Calculated properties

NaAlSn2S6 (I-42d) by DFT-r2SCAN => mean atomic volume 27.2 A^3/atom
RbPtH (P4/mmm) by r²SCAN+rVV10 => mean atomic volume 20.7 A^3/atom
CoTiVS$_4$ (Cm) by DFT-r2SCAN => mean atomic volume 16.5 A^3/atom
Pb(OH)Cl (Pnma) by DFT-r2SCAN => mean atomic volume 17.6 A^3/atom [observed: volume = 17.33 Å³/atom (diffraction)]
LiLuSn$_2$N$_4$ (P2/m) by DFT-r2SCAN => mean atomic volume 12.0 A^3/atom
In$_2$PSb (R3m), at 8 GPa by DFT (LDA) => mean atomic volume 26.3 A^3/atom
TlAsO$_3$ (R-3) by r²SCAN+rVV10 => mean atomic volume 15.6 A^3/atom
Cs$_2$TlBiF$_6$ (Fm-3m) by DFT-HSE06 => mean atomic volume 24.2 A^3/atom [observed: volume = 23.01 Å³/atom (diffraction)]
Nb2CGa MAX phase (P63/mmc) by SevenNet-l3i5 (machine-learned potential) => mean atomic volume 14.8 A^3/atom
Sn$_3$GeTe$_8$ (P2/m) by PBE+D3(BJ) => mean atomic volume 29.5 A^3/atom
AgSnTe$_2$ (Pmmn) by DFT-r2SCAN => mean atomic volume 27.9 A^3/atom
LiFeAl$_2$ (P4/mmm) by DFT-r2SCAN => mean atomic volume 13.4 A^3/atom
RbScW$_2$O$_8$ (P-3m1) by DFT-HSE06 => mean atomic volume 19.1 A^3/atom
KNiCoSe$_3$ (C222$_1$) by DFT-r2SCAN => mean atomic volume 24.0 A^3/atom
NaAlH4 (C2/m) by DFT-PBE => mean atomic volume 20.7 A^3/atom [observed: NaAlH4 (I41/a): volume = 11.92 Å³/atom (diffraction)]
defect chalcopyrite CdAl2S4 (I-4) by DFT-PBEsol => mean atomic volume 22.1 A^3/atom [observed: volume = 22.82 Å³/atom (diffraction)]